Task: estimate the r2SCAN result for Ba2Pt4GeSb3 in P-4m2.
Answer: length of lattice vector a 4.711 angstrom, c-axis lattice parameter 10.57 angstrom, D_calc 10.57 g/cm^3, average nearest-neighbor distance ⟨dNN⟩ 2.846 angstrom, smallest first-neighbour distance of platinum 2.646 angstrom and maximum distance from Pt to its first-shell neighbors 2.745 angstrom

Q: What does r2SCAN give for monoclinic LaNi3As2 in C2/m, No. 12?
A: The interband contribution to ε2 at 3 eV is 9.6 and the interband contribution to ε2 at 5 eV is 8.4.

Q: What does HSE06 give for Mg_Cu in wurtzite-stannite copper cadmium germanium selenide?
A: The (+/0) CTL above the VBM is 0.94 eV and the (+/0) CTL below the CBM is 0.00 eV.

Q: What does PET-OMat-S (machine-learned potential) give for Al6BSb7 in R3m?
A: The lowest zone-center optical phonon frequency (negative if imaginary) is 28.83 1/cm.

Task: estimate the HSE06 result for MoN2F4 in P-1.
Answer: theoretical lowest direct bandgap 2.34 eV

Q: What does r2SCAN give for a (0001)-oriented surface of hexagonal Li4Ba in P6_3/mmc, No. 194 (terminated by Li3Ba3 over Li and, on the other side, terminated by Li over 3 Li)?
A: The surface energy averaged over both terminations is 0.44 J m-2 and the azimuthally averaged mean surface stress (tensile > 0) is 0.1 N/m.

Q: What does r2SCAN give for rhombohedral Mg4SSe2Te in R3m, No. 160?
A: The D_calc is 3.181 g/cm^3, the average nearest-neighbor distance ⟨dNN⟩ is 2.557 angstrom, the length of lattice vector a is 4.240 angstrom, the c-axis lattice parameter is 41.73 angstrom and the ⟨dNN⟩ (Mg site, 4-fold coordination) is 2.604 angstrom.

Task: estimate the r2SCAN result for rhombohedral aluminium trifluoride.
Answer: shear elastic modulus 69.1 GPa, E-modulus 137 GPa, ν -0.01, D_calc 3.25 g/cm^3, bulk modulus B 37.1 GPa and universal anisotropy index A^U 1.9
As measured, it has a density of 3.197 g/cm³ (293 K) and a bulk modulus of 53.06 GPa (powder, 295 K, diamond-anvil X-ray diffraction).

Q: What does r2SCAN+rVV10 give for monoclinic PSeAt in P2_1/c, No. 14?
A: The ΔEf is -0.01 eV atom⁻¹.

Task: estimate the r2SCAN+rVV10 result for WMoSe3S in P-6m2.
Answer: r.m.s. amplitude of thermal vibration of S along the c-axis at T = 298 K 0.071 angstrom and 298 K rms displacement ⟨u_⊥c²⟩^(1/2) of sulfur atoms 0.074 angstrom

Q: What does r2SCAN+rVV10 give for monoclinic Y2ThUAs4 in P2/m, No. 10?
A: The ΔEf is -1.61 eV atom⁻¹.

Task: estimate the r2SCAN result for Mo4SnGeC2 in P-6m2.
Answer: ΔEf -0.02 eV atom⁻¹

Q: What does PBEsol give for trigonal Fe9Al2Zn in P-3m1, No. 164?
A: The polycrystalline transverse sound velocity is 2.709 km/s and the Debye temperature from elastic constants is 401.1 K.

Task: estimate the SCAN result for tetragonal AgAlTiSe4 in I-4, No. 82.
Answer: V/N 26.2 A^3/atom

Q: What does MACE-MPA-0 (machine-learned potential) give for a (110)-oriented surface of tetragonal Ge3Si in I-42d, No. 122 (H-terminated 7.9 Å slab)?
A: The surface energy referenced to the bulk and molecular H2 is 0.248 J m-2.

Q: What does r2SCAN give for monoclinic CoCu6Al7 in P2/m, No. 10 (+1.5% (001) biaxial strain)?
A: The length of lattice vector a is 6.666 angstrom, the b is 2.940 angstrom, the c-axis lattice parameter is 9.183 angstrom, the D_calc is 5.850 g/cm^3, the average nearest-neighbor distance ⟨dNN⟩ is 2.517 angstrom and the smallest first-neighbour distance of copper is 2.530 angstrom.

Task: estimate the r2SCAN + SOC result for n-type carriers in tetragonal KPb2Br5 in I4/mcm, No. 140.
Answer: 600 K Seebeck coefficient when doped to 1e+18 carriers per cubic centimeter -606 uV/K, 600 K Seebeck coefficient when doped to 1e+19 carriers per cubic centimeter -409 uV/K, 600 K Seebeck coefficient when doped to 1e+20 carriers per cubic centimeter -217 uV/K and 600 K Seebeck coefficient when doped to 1e+21 carriers per cubic centimeter -78 uV/K

Task: estimate the r2SCAN+U result for monoclinic Bi2MnScO6 in C2/c, No. 15.
Answer: mean atomic spin moment of manganese including its induced spin density 4 Bohr magnetons

Q: What does r2SCAN with HSE06 band edges give for interstitial Au in monoclinic HfO2 in P21/c (remark: further charges may be stable)?
A: The ZPL position for hole capture by a center of charge -1 is 3.47 eV, the relaxation energy for hole capture in charge state -1 is 1.02 eV, the emission peak energy for radiative hole capture in charge state -1 is 2.45 eV and the PL FWHM (300 K, hole capture, initial charge -1) is 0.62 eV.

Task: estimate the r2SCAN result for Pd4Pt5Ag2 in C2/m.
Answer: absorption cross section per unit volume of a small sphere in water from 400 to 700 nm 15 μm²/μm³ and absorption cross section per unit volume of a small sphere in water from 700 to 1350 nm 2.7 μm²/μm³

Q: What does r2SCAN give for tetragonal AgZnVO4 in I-4, No. 82 (remark: doubtful)?
A: The harmonic mean of the directional hole effective masses is 5.766 m0.

Task: estimate the r2SCAN result for orthorhombic Mg2Pd3Pt in Cmmm, No. 65.
Answer: average interband contribution to Im(ε) in the 800–2500 nm range 34

Task: estimate the r2SCAN + SOC result for orthorhombic CoPSe (cobalt phosphoselenide) in Pbca, No. 61 (remark: The undoped crystal's own electrons and holes change the coefficient by 10 μV/K or more up to 10¹⁹ per cm³ at 900 K, and the second set's often at heavier doping and lower temperature too. Those values hang on the gap, and on giving electrons and holes the same relaxation time. r2SCAN usually makes a gap too narrow).
Answer: intrinsic Seebeck coefficient along the a axis at 600 K 66 uV/K, intrinsic Seebeck coefficient along the b axis at 600 K 266 uV/K, intrinsic Seebeck coefficient along the b axis at 900 K 168 uV/K and intrinsic Scc(900 K) -169 uV/K

Q: What does r2SCAN give for monoclinic SrAu4Sn in C2/m, No. 12?
A: The ρλ along the worst axis is 22.2 ×10⁻¹⁶ Ω m².